Q: What does PBEsol give for KICl2 in R-3m?
A: The calculated smallest valence-to-conduction band gap at the same k-point is 2.436 eV.

Q: What does PBE0@PBE give for C2 Si1 in P3m1, No. 156?
A: The calculated smallest valence-to-conduction band gap at the same k-point is 4.769 eV.

Task: estimate the HSE06@PBE result for K1 La1 S2 in R-3m, No. 166 (at p = 4.5 GPa).
Answer: calculated smallest valence-to-conduction band gap at the same k-point 3.617 eV

Measurements on bulk SnO2 (tetragonal, P42/mnm) find a band gap of 3.6 eV.
Task: estimate the r2SCAN result for the (001) rutile SnO2 surface in P42/mnm, No. 136 (8.0 Å thick).
Answer: calculated smallest valence-to-conduction band gap at the same k-point 1.047 eV

Q: What does GW (G0W0 from PBE) give for rock-salt CsF (at p = 2 GPa)?
A: The calculated smallest valence-to-conduction band gap at the same k-point is 8.469 eV.

Q: What does AM05 give for half-Heusler ZrCoAs?
A: The calculated smallest valence-to-conduction band gap at the same k-point is 1.983 eV.

Q: What does PBE give for the (100) F1 Hf1 N1 surface in Pmn21, No. 31 (8.3 Å thick)?
A: The calculated smallest valence-to-conduction band gap at the same k-point is 1.926 eV.

Q: What does HSE06@PBE give for Br1 K1 O3 in R3m, No. 160?
A: The calculated smallest valence-to-conduction band gap at the same k-point is 4.862 eV.

As measured, C (diamond, Fd-3m) at ambient pressure has a smallest direct gap of 7.3 eV.
Q: What does SCC-DFTB (tight binding) give for C in Fd-3m, No. 227 (at p = 12 GPa)?
A: The calculated smallest valence-to-conduction band gap at the same k-point is 7.086 eV.

Q: What does HSE06 give for a sheet of TaRhS4?
A: The calculated smallest valence-to-conduction band gap at the same k-point is 0.888 eV.

Q: What does GW (G0W0 from PBE) give for Li1 S2 Sc1 in R-3m, No. 166?
A: The calculated smallest valence-to-conduction band gap at the same k-point is 4.205 eV.

Experimentally, SiO2 (P42/mnm) has an optical gap of 8.75 eV (single crystal, 290 K, optical absorption threshold).
Q: What does GW (G0W0 from LDA) give for beta-cristobalite SiO2 in I-42d, No. 122?
A: The calculated smallest valence-to-conduction band gap at the same k-point is 9.168 eV.

Q: What does HSE06@PBE give for InBN2 in P-4m2?
A: The calculated smallest valence-to-conduction band gap at the same k-point is 2.001 eV.

Task: estimate the mBJ result for Al2 As1 In1 P2 in I-4m2, No. 119.
Answer: calculated smallest valence-to-conduction band gap at the same k-point 2.511 eV

In experiments on unstrained As1 Ga1 (ZnS type, F-43m), the band gap is 1.35 eV (298 K).
Task: estimate the PBEsol result for As1 Ga1 ((001) in-plane biaxial strain of -4.5%).
Answer: calculated smallest valence-to-conduction band gap at the same k-point 0.555 eV

Experimentally, CdS (wurtzite, P63mc) at ambient pressure has a band gap of 2.53 eV (300 K).
Task: estimate the r2SCAN result for wurtzite CdS (at p = 1.5 GPa).
Answer: calculated smallest valence-to-conduction band gap at the same k-point 1.578 eV